Calculations on monoclinic LiMnS2 [C2/m, monoclinic] with r²SCAN yield a density ρ of 3.23 g/cm³, a cohesive energy of the solid of 3.83 eV/atom and a density of states at the Fermi energy of 0.19 per eV per atom.
With PBE+D3(BJ), we obtain for rhombohedral GaCdInO4 [R3m, rhombohedral] (at 7.5 GPa) an electron band mass of 0.18 m_0.
With r²SCAN+rVV10, we obtain for Cs2FeBr6 [Fm-3m] an atomic volume of 32.1 A^3/atom.
With PBEsol, we obtain for hexagonal TaWC2 [P-6m2, hexagonal] a bulk resistivity at room temperature of 30.8 μΩ-cm.
Calculations on trigonal YCuTe2 [P3m1, trigonal] with HSE06+D3 yield a net magnetic moment μ of 0.00 μB per atom.
Calculations on tetragonal NaW2O6 [P4/m, tetragonal] with r²SCAN+U yield a density ρ of 7.04 g/cm³, an E_compound − E_competing phases of 16 meV per atom and a density of states at the Fermi energy of 0.11 per eV per atom.
With r²SCAN+rVV10, we obtain for Cr5O9Cl6 [R3] a density ρ of 2.57 g/cm³, an E_compound − E_competing phases of 81 meV per atom and a cohesive energy of the solid of 4.25 eV/atom.
Calculations on HfAs2Te3 [Cmc21] with r²SCAN+rVV10 yield a density ρ of 7.11 g/cm³, an E_compound − E_competing phases of 63 meV per atom and a cohesive energy of the solid of 3.82 eV/atom.
With r²SCAN, we obtain for monoclinic Mn3Fe8AlS16 [P2/m, monoclinic] a net magnetic moment μ of 0.48 μB per atom.
Calculations on cubic ordered Ga0.75Al0.25Sb [P-43m, cubic] with HSE06@PBE yield a calculated bandgap energy of 0.96 eV.
Calculations on chalcopyrite copper aluminum diselenide [I-42d, tetragonal] with r²SCAN yield a density ρ of 4.77 g/cm³, an E_compound − E_competing phases of -44 meV per atom and a cohesive energy of the solid of 3.89 eV/atom. When it is measured, the density is 4.7 g/cm³ (chalcopyrite).
With r²SCAN, we obtain for hexagonal CaAuSb [P63mc, hexagonal] an enthalpy of formation of -0.92 eV/atom.
Calculations on cristobalite-like boron phosphate with LDA yield a lowest Γ-point phonon frequency excluding acoustic modes (imaginary reported as negative) of 234.4 cm-1.
With r²SCAN, we obtain for tetragonal PtAu [P4/nmm, tetragonal] a net magnetic moment μ of 0.00 μB per atom.
Calculations on rhombohedral CaAgI3 [R-3c, rhombohedral] with r²SCAN+rVV10 yield a net magnetic moment μ of 0.00 μB per atom.
Calculations on orthorhombic RbNaSiO3 [Pna21, orthorhombic] with r²SCAN yield a net magnetic moment μ of 0.00 μB per atom.
With r²SCAN, we obtain for silver (Ag) an atomic volume of 17.3 A^3/atom. As measured, it has a volume of 17.06 Å³/atom (diffraction).
With PBEsol, we obtain for zinc blende ZnS (uniaxial strain ε = -1% along [110]) (remark: doubtful) a uniaxial stress (tension positive) of -1.137 GPa.
With HSE06, we obtain for rhombohedral Ba3Ho4O9 [R32, rhombohedral] an atomic volume of 16.8 A^3/atom. As measured, Ba3Ho4O9 (R3) has a volume of 16.86 Å³/atom (diffraction).
Calculations on monoclinic Ag2CuSn [Pm, monoclinic] (uniaxial strain ε = +1.6% along [010]) with MS2 yield a calculated bandgap energy of 0.00 eV.
Calculations on tetragonal RhNiAl2 [P4/mmm, tetragonal] with PBE yield a bulk modulus B of 175 GPa.
With the Wannier-Mott model (on r²SCAN's masses and permittivity), we obtain for PbCrO4 [I41/amd] a Wannier-Mott exciton binding energy of 0.222 eV and an exciton radius in the hydrogenic Wannier-Mott model of 6.7 Å.
Calculations on rhombohedral Ca3SbAs [R-3, rhombohedral] with r²SCAN+rVV10 with independent particles and r²SCAN+rVV10's gap yield an IPA optical dielectric constant of 7.71 and a difference in optical absorption threshold between polarizations of 0.28 eV.
Calculations on neutral interstitial Li (Li_i) in tetragonal ordered Hf0.5Ti0.5O2 [P-421m, tetragonal] (simulation box of 24 atoms) with PBEsol yield a max. displacement of host atoms of 0.123 Å.